Benchmark for PdSn2 (I41/acd)

Formation energy. Calculations give -0.386 eV/atom with r2SCAN0, -0.426 eV/atom with GGA-PBEsol, -0.428 eV/atom with DFT-LDA, -0.329 eV/atom with PET-MAD (a learned potential that was trained on r2SCAN), at its own relaxed structure and not DFT's, -0.428 eV/atom with HSE06, corrected for spin-orbit coupling, -0.423 eV/atom with MS2, -0.398 eV/atom with MACE-MPA-0 (a learned potential that was trained on PBE), at its own relaxed structure and not DFT's, -0.38 eV/atom with GGA-PBE, -0.221 eV/atom with BLYP, -0.435 eV/atom with PBE0, -0.393 eV/atom with rev-vdW-DF2, -0.323 eV/atom with r2SCAN, corrected for spin-orbit coupling, -0.437 eV/atom with HSE06 hybrid DFT and -0.33 eV/atom with r2SCAN meta-GGA. Experiment gives -150 kJ/mol, or -0.518 eV per atom (formation enthalpy, at 300 K, by direct drop calorimetry).

Band gap. Calculations give 0.00 eV with r2SCAN+rVV10, 0.00 eV with DFT-LDA and 0.00 eV with r2SCAN meta-GGA. Measurements give 0 eV (a metal, no gap).

Lattice constant a. Calculations give 6.635 Å with revPBE, 6.542 Å with r2SCAN meta-GGA, 6.546 Å with PBE0, 6.545 Å with MS2, 6.593 Å with GGA-PBE, 6.514 Å with r2SCAN0, 6.554 Å with rev-vdW-DF2, 6.43 Å with DFT-LDA, 6.5 Å with HSE06 hybrid DFT, 6.7 Å with LAK, 6.658 Å with rVV10, 6.488 Å with GGA-PBEsol, 6.484 Å with HSEsol and 6.495 Å with r2SCAN+D3. In the lab it is 6.492 Å (tetragonal, powder XRD) and 6.491 Å (diffraction).

Volume. Calculations give 22.49 Å³/atom with GGA-PBE, 20.56 Å³/atom with HSE06+D3, 22.02 Å³/atom with vdW-DF3-opt2, 21.95 Å³/atom with MS2, 24.33 Å³/atom with BLYP, 21.68 Å³/atom with HSE06 hybrid DFT, 21.39 Å³/atom with GGA-PBEsol, 21.97 Å³/atom with optB86b-vdW, 20.82 Å³/atom with DFT-LDA, 21.24 Å³/atom with revPBE+D3, 22.31 Å³/atom with MACE-MPA-0 (a learned potential that was trained on PBE), at its own relaxed structure and not DFT's, 21.66 Å³/atom with PBE0, 23.12 Å³/atom with RPBE and 21.83 Å³/atom with r2SCAN meta-GGA. Measurements give 21.37 Å³/atom (diffraction).

Lattice constant c. Calculations give 24.18 Å with DFT-LDA, 24.27 Å with PBE0, 25.16 Å with rVV10, 24.29 Å with revPBE+D3, 23.98 Å with HSEsol, 24.9 Å with optB88-vdW, 24.83 Å with GGA-PBE, 24.39 Å with GGA-PBEsol, 24.58 Å with r2SCAN meta-GGA, 25.07 Å with RPBE, 25 Å with revPBE, 24.26 Å with HSE06 hybrid DFT, 24.46 Å with PBE+D3 and 24.43 Å with r2SCAN+rVV10. In the lab it is 24.363 Å (tetragonal, powder XRD) and 24.353 Å (diffraction).

Debye temperature. Calculations give 224 K with r2SCAN meta-GGA. Experiment gives 172.2 K (tetragonal, calorimetric, low-temperature heat capacity).